{"formula": "orthorhombic MnLaSi₂", "sg": "Cmcm", "xc": "r2SCAN meta-GGA", "magnetization M [μ_B/atom]": 0.00, "observed": "saturation moment per atom 0.45 μB (powder, 4.2 K, magnetisation extrapolated to infinite field)"}
{"formula": "rhombohedral FeBi₂ScO₆", "sg": "R3", "case": "+4.5% shear strain between [11-20] and [0001]", "xc": "DFT (PBEsol)", "remark": "not the ground state", "largest atomic spin magnetic moment [Bohr magnetons]": 3.673, "strain energy per atom [meV per atom]": 3.240, "τ_shear [GPa]": 1.776}
{"formula": "hexagonal Rh₃DyB₂", "sg": "P6/mmm", "xc": "r²SCAN with the coupling to phonons", "electronic specific heat coefficient γ calculated with r2SCAN [mJ/(mol K²)]": 8.86}
{"formula": "tetragonal ZrBa₂Se₄", "sg": "I4/mmm", "xc": "r²SCAN+rVV10", "crystallographic density Dx [g/cm^3]": 5.18, "formation energy with respect to competing phases [meV per atom]": 47, "crystal binding energy relative to isolated atoms [eV/atom]": 5.08}
{"formula": "rhombohedral UTeO₆", "sg": "R3̄", "xc": "DD-RSH-CAM", "bandgap calculated with the DD-RSH-CAM functional [eV]": 4.55}
{"formula": "tetragonal Al₂Pt₂Ca", "sg": "I4/mmm", "xc": "DFT (PBEsol)", "magnetization M [μ_B/atom]": 0.00}
{"formula": "tetragonal Zn₂BaSi₂", "sg": "I4/mmm", "case": "on the lattice of BaMg2Si2", "xc": "DFT (PBEsol)", "DOS near EF (about ±0.2 eV) [states/eV per atom]": 0.226}
{"formula": "rhombohedral bismuth telluride", "sg": "R3̄m", "case": "nanosheet, 2 layers", "xc": "r²SCAN+rVV10", "cleaving energy [J/m^2]": 0.31}
{"formula": "rock salt titanium carbide", "sg": "Fm3̄m", "xc": "TPSS", "DOS near EF (about ±0.4 eV) [states/eV per atom]": 0.154}
{"formula": "triclinic ordered Si₀.₅Ge₀.₅", "sg": "P1̄", "case": "B atom occupying a Si lattice site (next to 1 Ge and 3 Si), 1 in 16", "xc": "DFT (PBE)", "remark": "doubtful: it includes the strain energy of another functional's geometry", "energy of substitution [eV]": 0.74}
{"formula": "omega-phase titanium", "xc": "r2SCAN meta-GGA", "basal-plane ρλ [10⁻¹⁶ Ω m²]": 18.48, "ρ0λ along c [10⁻¹⁶ Ω m²]": 20.86}
{"formula": "Cs2NiI2Br4", "sg": "I4/mmm", "xc": "r²SCAN+rVV10", "crystallographic density Dx [g/cm^3]": 4.88, "formation energy with respect to competing phases [meV per atom]": 79, "crystal binding energy relative to isolated atoms [eV/atom]": 2.81}
{"formula": "tetragonal Sr₂AgCs₂I₅", "sg": "P4/mmm", "xc": "rev-vdW-DF2", "remark": "the crystal is unstable", "ΔE_rxn for decomposition yielding solid iodine [eV per I atom]": 0.65}
{"formula": "GaAs, doped with 10^17.8 cm⁻³ Be, grown at 850 °C with anion share 0.7", "xc": "r²SCAN", "log₁₀ of the hole density in cm⁻³": 17.75, "acceptor ionization energy EA [eV]": 0.0202, "log₁₀(solubility/cm⁻³)": 20.59, "dopant supersaturation [eV]": -1.25}
{"formula": "Rb2CdTiO4", "sg": "I-4", "xc": "DFT-LDA", "calculated E_gap [eV]": 3.07}
{"formula": "tetragonal MoTi₂Si₂", "sg": "P4/mbm", "xc": "r2SCAN meta-GGA", "crystallographic density Dx [g/cm^3]": 5.58, "formation energy with respect to competing phases [meV per atom]": -24, "crystal binding energy relative to isolated atoms [eV/atom]": 5.62, "density of states at the Fermi level [per eV per atom]": 0.33}